Simulation summary

Formula	Space group	Case	Method	Remark	Result	observed
Ag$_4$GeP$_{10}$	#160	-	r2SCAN	-	bulk modulus 69 GPa	-
LiGaSiO$_4$	#33	-	r2SCAN	-	single-crystal elastic constant C44 44.6 GPa; single-crystal elastic constant C55 27.4 GPa; single-crystal elastic constant C66 50.4 GPa	-
tetragonal SnO$_2$(110) covered by hexagonal ZrB$_2$(10$\bar{1}$1)	-	-	r2SCAN+rVV10 with HSE06 band edges	this method failed a lab check: a barrier's change between two metals on one substrate	electron injection barrier -0.346 eV; hole injection barrier 3.20 eV	-
MoPt2	Immm	-1% uniaxial strain along [100]	r2SCAN	-	softest optical mode frequency at q = 0 (negative if unstable) 108.2 1/cm	-
zinc-blende MnN	-	-	OFR2	-	largest site-resolved magnetic moment 1.63 μ_B; volume magnetization μ$_{0M}$ 0.00 T; magnitude of the spin polarisation of the Fermi-level density of states 0.00 %; E(lowest non-FM order) − E(FM) -53 meV per magnetic atom	MnN (theta-MnN, tetragonally distorted NaCl type, I4/mmm): ordered moment = 3.3 μB (for Mn, 300 K, neutron powder diffraction)
Nb$_2$RhIr$_9$	#123	-	r2SCAN	-	resistivity–mean free path product along the worst axis 17.8 ×10⁻¹⁶ Ω m²	-
Ni$_2$SbTe	#57	-	r2SCAN	-	reflectance dip wavelength 430 nm; reflectance at the dip 37 %	-
In4SSe	C2/m	-	LDA (VWN)	-	density of states within about 0.2 eV of the Fermi energy 0.265 states/eV per atom	-
La$_2$Mg$_4$IrPt	#38	-	r2SCAN	-	Im ε$_{inter}$ at ħω = 0.5 eV 62; Im ε$_{inter}$ at ħω = 0.75 eV 45; Im ε$_{inter}$ at ħω = 1 eV 27; Im ε$_{inter}$ at ħω = 1.25 eV 22; Im ε$_{inter}$ at ħω = 1.5 eV 21; Im ε$_{inter}$ at ħω = 2 eV 19	-
MnTeSe$_4$	#12	-	HSE06	-	computed E$_g$ 0.00 eV	-
BeZnCd$_2$S$_4$	#111	-	r2SCAN+D4	-	V/N 20.5 A^3/atom	-
Zr$_2$CoNi$_6$	#12	-	r2SCAN	-	bulk modulus 189 GPa	-
C$_8$H$_6$ClN$_3$O$_2$S$_4$	#2	-	r2SCAN+rVV10	-	V/N 13.2 A^3/atom	volume = 13.89 Å³/atom (293 K, diffraction)
Ba3CaRhO6	R-3c	neutral Ca vacancy, Ca-rich	r2SCAN	-	defect formation energy without geometry optimisation 7.94 eV; variation of the total magnetic moment 2 μ_B	-
SrFeSbO$_5$	#15	-	r2SCAN+U and HSE06	-	frequency of the most intense IR-active phonon 662 1/cm; integrated intensity of the strongest infrared absorption band 1022 km/mol; sum of infrared (IR) band intensities 6066 km/mol; highest polar LO phonon frequency 812 1/cm	-
VFe$_4$Zn	#216	-	r2SCAN	-	computed E$_g$ 0.00 eV	-
Dy/GaP(001) Schottky junction	-	-	r2SCAN with HSE06 band edges	this method failed a lab check: a barrier's change between two contacts on one III–V crystal; this method failed a lab check: a barrier's change between two nitrides or other such compounds on Si or Ge; 4f levels left out	electron injection barrier 1.04 eV; hole injection barrier 1.19 eV	-
TaPd$_6$Zn	#123	-	r2SCAN	-	V/N 14.9 A^3/atom	-
YCoSn (101) surface	#62	terminated by YSn over Y, Co and Sn	r2SCAN	-	WF 3.35 eV	-
SrSi$_6$N$_8$	#44	P dopant on a N site, 4c lattice site at (0.21, 0, 0.56) in reduced coordinates	r2SCAN with HSE06 band edges	-	zero-phonon line energy E$_{ZPL}$ for capture of an electron by the defect with charge +1 3.31 eV; avg. phonon energy (e⁻ capture at q = +1) 75 meV; E$_{em}$ (radiative e⁻ capture, initial charge +1) 2.58 eV	-
BaZn$_2$SnGe	#107	-	r2SCAN	-	main component V$_{zz}$ of the EFG tensor at Ba 4.26 ×10²¹ V/m²; (V$_{xx}$ − V$_{yy}$)/V$_{zz}$ at the Ba site 0.00; absolute value of eQV_zz/h at the barium nucleus 24.3 MHz; highest NQR transition frequency for Ba 12.2 MHz; main component V$_{zz}$ of the EFG tensor at Zn -1.89 ×10²¹ V/m²; (V$_{xx}$ − V$_{yy}$)/V$_{zz}$ at the Zn site 0.11	-
Ti$_3$IrN	#63	-	r2SCAN	-	density of states at the Fermi energy including spin-orbit interaction 0.35 per eV per atom; atomisation energy per atom including spin-orbit effects 6.32 eV atom⁻¹	-
CaY5Zn6	Cmmm	-	r2SCAN	-	single-crystal elastic constant C44 47.4 GPa; single-crystal elastic constant C55 47.1 GPa; single-crystal elastic constant C66 23.9 GPa	-
YPO4	Cmcm	-	r2SCAN	-	shortest P–O distance 1.53 Å; shortest Y–O distance 2.27 Å	-